Calculated properties

At the HSE level, Ta6RuCo [Pm-3] shows a mean density of states in a window of roughly ±0.2 eV centred on EF of 0.441 states/eV per atom.

According to HSE06 + SOC, SnGaBa₂P [P2₁/m, No. 11] has a S (undoped, highest-σ direction, 300 K) of 291 uV/K, a S (undoped, highest-σ direction, 600 K) of 170 uV/K, a S (undoped, highest-σ direction, 900 K) of 123 uV/K, an undoped Seebeck coefficient along the second-best conducting direction at 300 K of -255 uV/K, an undoped Seebeck coefficient along the second-best conducting direction at 600 K of -158 uV/K and an undoped Seebeck coefficient along the second-best conducting direction at 900 K of -122 uV/K.

At the r²SCAN level, CoRh3Al4 [P4/mmm] shows a distance between the nearest cobalt and aluminum atoms of 2.48 angstrom and a distance between the nearest rhodium and aluminum atoms of 2.56 angstrom.

According to r²SCAN, Al₂GaZn₉ [P4/mmm, No. 123] (remark: elastically unstable) has an elastic tensor component C11 of 158 GPa, an elastic tensor component C12 of 52.1 GPa, an elastic tensor component C13 of 50.7 GPa, an elastic tensor component C33 of 156 GPa, an elastic tensor component C44 of -7.6 GPa and an elastic tensor component C66 of 0.8 GPa.

According to HSE, an interstitial hydrogen atom (Hᵢ) in scheelite-type strontium chromate has a (+1/0) defect level above the top of the valence band of 2.22 eV and a (+1/0) defect level below the bottom of the conduction band of 1.63 eV.

According to r2SCAN+rVV10, C₈H₁₂Cl₄FeN₆ [P1̄, No. 2] has a ΔE_hull of 159 meV/atom, an E_coh of 4.47 eV per atom and a calculated density of 1.99 g/cm^3.

According to r2SCAN+rVV10, ZnIn₂Te₄ (zinc indium telluride) [I4̄, No. 82] (300 K) has a κL,a of 3.6 W m-1 K-1, a κph ∥ b of 3.6 W m-1 K-1 and a phonon thermal conductivity parallel to c of 3.4 W m-1 K-1. Measurements on it find a thermal conductivity of 2.1 W/(m K) (300 K).

At the HSE level, calcite-type gallium borate [R3̄c, No. 167] shows a computed smallest direct band-gap energy Eg,dir of 6.26 eV and a computed Eg (with SOC) of 6.26 eV.